{"compound": "MgSb2Te4", "space_group": "R-3m", "method": "r2SCAN+rVV10", "exfoliation energy [meV/Å²]": 19.2, "exfoliation energy [meV/atom]": 44, "layer ionisation energy [eV]": 4.95}
{"compound": "GeAsP", "space_group": "P21", "method": "r2SCAN and r2SCAN+rVV10", "static permittivity": 12.8}
{"compound": "ZnCdS2", "space_group": "Pmc21", "method": "r2SCAN meta-GGA", "elastic constant (C44) [GPa]": 21.4, "elastic constant (C55) [GPa]": 20.1, "elastic constant (C66) [GPa]": 21.3}
{"compound": "TaTiS4", "space_group": "C2/m", "method": "r2SCAN+rVV10", "states at the Fermi level [per eV per atom]": 0.37}
{"compound": "AgTlSO4", "space_group": "P63", "method": "r2SCAN meta-GGA", "mean Bader charge (Tl) [e]": 0.87, "mean Bader charge (Ag) [e]": 0.73, "mean Bader charge (S) [e]": 4.03, "mean Bader charge (O) [e]": -1.41}
{"compound": "Ga2Te5", "space_group": "Cmc21", "system": "+1.6% uniaxial strain along [100]", "method": "r2SCANh", "theoretical smallest direct gap [eV]": 1.376, "experimental value": "Ga2Te5 (I4/m): smallest direct gap = 1.36 eV (film, optical absorption corrected for scattering)"}
{"compound": "Al8Mn4Zr", "space_group": "I4/mmm", "method": "r2SCAN meta-GGA", "magnetisation [T]": 0.58, "spin polarisation at Fermi level [%]": -42}
{"compound": "PbB2HfSe6", "space_group": "R-3", "method": "HSE06 hybrid DFT", "theoretical band gap [eV]": 1.83}